First-principles data

monoclinic ordered Mg0.5Hg0.5Te0.5Se0.5 (space group Cm, No. 8)
functional: GGA-PBEsol
average volume per atom: 30.4 Å³/atom

Rh3Te2 (space group Ibam)
functional: r²SCAN
average volume per atom: 18.3 Å³/atom
experimental value: Rh3Te2 (Cmcm): volume = 17.70 Å³/atom (diffraction)

tetragonal SrAgF4 (space group I41/a, No. 88)
functional: r²SCAN
average volume per atom: 14.9 Å³/atom

TiTa2Mo3 (space group Cmm2)
functional: GGA-PBEsol
average volume per atom: 16.2 Å³/atom

monoclinic SrAgNiF6 (space group P21/c, No. 14)
functional: r2SCAN+U
average volume per atom: 13.8 Å³/atom

orthorhombic BaAu2ZnIn (space group F222, No. 22)
functional: GGA-PBEsol
average volume per atom: 23.9 Å³/atom

rhombohedral AlGePo (space group R-3m, No. 166)
functional: HSE
average volume per atom: 30.9 Å³/atom

Hg3Ga3Te2SeI3 (space group P31m)
functional: HSE06+D3
average volume per atom: 32.7 Å³/atom